Calculated properties

Ti [P6/mmm], at 4 GPa
functional: r2SCAN
lowest optical phonon at the zone centre (negative if imaginary): 157.1 cm⁻¹
resistivity from phonons at 300 K (in the basal plane): 53.61 μΩ cm
resistivity from phonons at 300 K (along c): 51.55 μΩ cm
electron-phonon coupling constant λ: 0.423
electrons' mean free path at 300 K: 3.556 nm
expt.: Ti (P63/mmc) at ambient pressure: resistivity = 45.35 μΩ cm (single crystal, in the basal plane, 273 K), resistivity = 48 μΩ cm (single crystal, along c, 273 K); Ti (hcp, P63/mmc) at ambient pressure: electron–phonon coupling constant = 0.38

alpha-CuGaO2, at 10 GPa
functional: PBEsol
elastic constant C33: 596.6 GPa
elastic constant C44: 22.66 GPa
Poisson's ratio (Hill average): 0.367

Li4Ni3GaGe2 [R3m]
functional: r2SCAN
net magnetic moment: 0.00 μB per atom

Ba2InSbSe5(112) surface [Cmc21]
functional: r2SCAN+rVV10
surface energy: 0.59 J/m²

Nb2CSn MAX phase [P63/mmc]
functional: PBEsol
resistivity from phonons at 300 K (in the basal plane): 12.18 μΩ cm
resistivity from phonons at 300 K (along c): 25.61 μΩ cm
electron-phonon coupling constant λ: 0.403
electrons' mean free path at 300 K: 7.809 nm
expt.: resistivity = 57.7 μΩ cm (211 MAX phase, 300 K), resistivity = 58 μΩ cm (300 K)

Ca2MnO3 [C2/m], double counting: following, kelvin: 600
functional: PBEsol+DMFT at 600 K
magnetic ions' share of the states at the poorer edge of the gap by DMFT, taken as 0 if there is no gap or a wide band sets it: 24 %
mean lasting moment of the Mn atoms by DMFT: 4.9 μB

LiCa2Ta3O10 [I-4m2]
functional: r2SCAN
density: 6.27 g/cm³
energy above competing phases: 84 meV/atom
cohesive energy: 6.75 eV/atom

Cu2PdH2 [I4/mmm]
functional: PBEsol
volume: 8.6 Å³ per atom